CrNiO4 [C2/m, #12] | DFT-HSE06 | calculated band gap: 3.19 eV
C26H46Si2 [P-1, #2] | r2SCAN+rVV10 | calculated band gap: 5.31 eV
Al2Cu3O18Se6 [P21/c, #14] | DFT-HSE06 | calculated band gap: 3.16 eV
ordered In0.25Sc0.75N [Imm2, #44] | DFT (LDA) | calculated band gap: 1.36 eV
AgBO2 [C2/m, #12] | DFT-HSE06 | calculated band gap: 3.22 eV
CeF6V [C2/m, #12] | DFT-HSE06 | calculated band gap: 2.94 eV
ordered Sn0.5Ge0.125Si0.375 [P3m1, #156], under an applied pressure of 3 GPa | LAK | calculated band gap: 0.00 eV
chalcopyrite CdSiAs2 [I-42d] | G0W0 with spin-orbit coupling | calculated band gap: 1.53 eV; vs measured: band gap 1.55 eV (chalcopyrite, at Γ)
AlCoLa4 [P21/m, #11] | DFT-r2SCAN | calculated band gap: 0.00 eV
wurtzite GaN, (10-10)-plane biaxial strain: +1% | DFT-HSE06 | calculated band gap: 3.01 eV; vs measured: unstrained GaN (hexagonal, P63mc): band gap 3.44 eV (298 K)
Ag2InGaTe4 [I-4] | r2SCAN+rVV10 | calculated band gap: 0.69 eV; vs measured: AgGa0.5In0.5Te2 (alloy, I-42d): band gap 1.16 eV (film, 295 K, optical absorption edge)
C8H2Cl2N2O2 [Pnma, #62] | DFT-HSE06 | calculated band gap: 2.84 eV